{"compound": "ScNbO4", "space_group": "Pnc2", "system": "vacancy on the O sublattice, site 4c at 0.19 0.21 0.29", "method": "r²SCAN with HSE06 band edges", "remark": "further charges may be stable", "charge-state transition level (2+/+) referenced to the VBM [eV]": 3.45, "charge-state transition level (2+/+) under the CBM [eV]": 1.47, "charge-state transition level (+/0) referenced to the VBM [eV]": 4.08, "charge-state transition level (+/0) under the CBM [eV]": 0.83}
{"compound": "FeSb4O12", "space_group": "P1", "method": "r²SCAN+U", "3d orbital population per Fe atom (occupied states)": 5.7, "centre of gravity of the occupied Fe 3d states with respect to the top of the valence band [eV]": -5.43, "5s orbital population per Sb atom (occupied states)": 0.7, "centre of gravity of the occupied Sb 5s states with respect to the top of the valence band [eV]": -8.27, "5p orbital population per Sb atom (occupied states)": 1.1, "centre of gravity of the occupied Sb 5p states with respect to the top of the valence band [eV]": -4.85}
{"compound": "MnCoNiAl", "space_group": "F-43m", "method": "r2SCAN", "DOS(EF) [per eV per atom]": 0.20}
{"compound": "SrCr6Ge6", "space_group": "Amm2", "method": "r2SCAN", "remark": "metallic, and in good metals electrons carry most of the heat", "B/G": 1.15, "speed of longitudinal sound waves [km/s]": 5.19, "transverse speed of sound [km/s]": 3.29, "vm [km/s]": 3.62, "Debye temperature [K]": 423, "minimum lattice thermal conductivity [W m⁻¹ K⁻¹]": 1.0}
{"compound": "Ag2HgBr2I2", "space_group": "P2", "system": "neutral interstitial Hg, 28-atom cell", "method": "GW (G₀W₀@HSE06)", "computed HOMO-LUMO energy gap ΔEHL [eV]": 2.132}
{"compound": "KTl2BiI6", "space_group": "R3", "method": "r²SCAN+rVV10", "mean atomic volume [Å³ per atom]": 45.7}
{"compound": "Hf2MnPt", "space_group": "P4/mmm", "method": "r2SCAN", "E_f [eV per atom]": -0.60}
{"compound": "wurtzite BN", "system": "-4.5% uniaxial strain along [11-20]", "method": "rSCAN", "mean atomic volume [Å³ per atom]": 5.7, "measured": "unstrained BN (F-43m): volume = 5.91 Å³/atom (diffraction)"}
{"compound": "BaSm2CoO5", "space_group": "Immm", "method": "r²SCAN+U", "max. spin moment in a sphere (excl. 4f moments) [μB]": 2.46}
{"compound": "CoAsS", "space_group": "Pmn21", "method": "r2SCAN", "F_vib(50 K) [meV/atom]": 49, "F_vib(100 K) [meV/atom]": 48, "F_vib(200 K) [meV/atom]": 39, "F_vib(298 K) [meV/atom]": 20, "F_vib(600 K) [meV/atom]": -76, "F_vib(1000 K) [meV/atom]": -262}
{"compound": "MgFe4O5", "space_group": "C2/m", "system": "double counting: following, bands: pbesol, kelvin: 600", "method": "PBEsol+DMFT at 600 K", "relative DMFT spectral weight of the magnetic ions at the poorer gap edge (taken as 0 for no gap or a gap set by a wide band) [%]": 0.00}
{"compound": "NaAlF4", "space_group": "P21/c", "method": "r2SCAN", "EFG Vzz (Na) [×10²¹ V/m²]": 1.93, "EFG asymmetry (Na)": 0.65, "Na NQCC (absolute value) [MHz]": 4.84, "highest-frequency Na NQR line [MHz]": 2.59, "EFG Vzz (Al) [×10²¹ V/m²]": -3.10, "EFG asymmetry (Al)": 0.11}